Hf<sub>3</sub>Ta<sub>2</sub>NbN<sub>6</sub> (P3m1) by r2SCAN -> volume 11.0 Å³ per atom
Rb4HCl2Br (P2/m), +1% uniaxial strain along [100] by B1WC -> calculated band gap 4.62 eV
face-centered cubic Pt by r2SCAN -> states at the Fermi level 1.92 per eV per atom
glassy Y<sub>15.1</sub>Hf<sub>12</sub>Zr<sub>11.6</sub>O<sub>43.4</sub>N<sub>17.7</sub> by r²SCAN+rVV10 (remark: a learned potential made the glass; this method failed its lab check; its conductivities tend to be low) -> Allen-Feldman thermal conductivity (600 K) 0.999 W/(m K)
Cs<sub>2</sub>WF<sub>6</sub> (P-3m1) by r²SCAN+U -> sizes of spin moments (with spin-orbit coupling, W) 0.92 μB, net spin moment (with spin-orbit coupling) 1.93 μB per formula unit
Ca<sub>5</sub>V<sub>3</sub>O<sub>12</sub>(O<sub>2</sub>) (P6<sub>3</sub>/m) by r2SCAN -> states at the Fermi level per eV per atom of its element (Ca 3d) 0.010, states at the Fermi level per eV per atom of its element (V 3d) 0.001, states at the Fermi level per eV per atom of its element (O 2p) 0.073
Fm-3m Pt(100) on I4/mmm Ba2SnO4(001) by r²SCAN+rVV10 with HSE06 band edges (remark: this method failed a lab check: a barrier's change between two metals on one substrate) -> electron barrier 1.69 eV, hole barrier 2.73 eV
SrMgPt (Pnma) by r2SCAN -> shear modulus 27.0 GPa, Young's modulus 69.9 GPa, Poisson ratio 0.29, density 7.07 g/cm³, hydrostatic bulk modulus 56.1 GPa, universal anisotropy index 0.51
ZrMn<sub>2</sub>Si<sub>2</sub> (I4/mmm) by r2SCAN -> volume 14.5 Å³ per atom
CaP2N4 (Cc), electrons by HSE06 + SOC -> Seebeck coefficient at 600 K (doping 1e+18 per cm³) -675 μV/K, Seebeck coefficient at 600 K (doping 1e+19 per cm³) -478 μV/K, Seebeck coefficient at 600 K (doping 1e+20 per cm³) -290 μV/K, Seebeck coefficient at 600 K (doping 1e+21 per cm³) -144 μV/K
BaPb2TeO6 (P21/c) by r2SCAN -> electrons per atom (filled shells, Ba 5p) 5.9, band centre from the valence band top (filled shells, Ba 5p) -11.05 eV, electrons per atom (filled shells, Pb 6s) 1.8, band centre from the valence band top (filled shells, Pb 6s) -5.63 eV, electrons per atom (filled shells, Pb 6p) 1.0, band centre from the valence band top (filled shells, Pb 6p) -2.56 eV
AgCu<sub>2</sub>TeO<sub>6</sub> (C2/c) by r²SCAN+U -> electrons per atom (filled shells, Te 5p) 1.3, band centre from the valence band top (filled shells, Te 5p) -6.04 eV, electrons per atom (filled shells, O 2p) 5.1, band centre from the valence band top (filled shells, O 2p) -3.40 eV
LiMnAs(1 0 2) slab (P4/nmm) by r2SCAN -> surface energy 0.71 J/m²
Sr<sub>4</sub>AuIn (C2/c) by r2SCAN -> field gradient Vzz (In) 10.5 ×10²¹ V/m², field gradient's asymmetry (In) 0.21, quadrupole coupling size (In) 196 MHz, highest NQR line (In) 32.5 MHz
glassy La-Si-O (cation ratio La:Si = 58:42) by r²SCAN+rVV10 (remark: a learned potential made the glass; this method failed its lab check; its conductivities tend to be low) -> Allen-Feldman thermal conductivity (600 K) 0.715 W/(m K)
MgSnN2 (Cmmm), start: r²SCAN by GW (G0W0 from r²SCAN) -> calculated band gap 2.27 eV [measured: MgSnN2 (alloy, Fm-3m): band gap 2.3 eV]
Bi<sub>2</sub>Te<sub>2</sub>Se (R-3m), temperature: 600, bands: hse06, carriers: holes, doping: 19 by AMSET without the carriers' screening of phonons (r²SCAN's bands fitted to HSE06's, with spin-orbit coupling) -> share of polar phonons in the pure crystal's scattering of holes at 600 K 72 %, rate at which polar phonons scatter holes in the pure crystal at 600 K 90.2 per ps, conductivity with 10¹⁹ holes per cm³ at 600 K by AMSET 133 S/cm, Seebeck coefficient with 10¹⁹ holes per cm³ at 600 K by AMSET 326 μV/K
VRhPtPd (P4mm) by PBEsol -> volume 13.9 Å³ per atom
6H-ZnS (P63mc), at 1.5 GPa by r2SCAN -> static dielectric constant 8.3 [measured: ZnS (β, F-43m) at ambient pressure: static permittivity 8.3]
Ba<sub>2</sub>Sr<sub>3</sub>InAl<sub>5</sub>(0001) slab (P-6m2), a half-occupied layer of Ba termination above Al by r2SCAN -> work function 2.43 eV
Ca<sub>3</sub>ThPu<sub>2</sub>N<sub>6</sub> (C2/m) by r2SCAN -> volume 15.7 Å³ per atom
L12 Cu<sub>3</sub>Ag, isolated Al solute atom by r2SCAN (remark: it replaces Ag; with a chemical potential of 0.0 eV for the replaced atom) -> heat of solution from its element -1.03 eV
MgCd<sub>3</sub>Te<sub>4</sub>(1 1 0) slab (P-43m), MgCdTe<sub>2</sub> termination above Cd<sub>2</sub>Te<sub>2</sub>, from the bulk band edges by HSE06 -> surface ionization energy 5.90 eV
Ag2Ni3(HPO4)(PO4)2 (Ima2) by r²SCAN+U -> mean electron effective mass 0.54 electron masses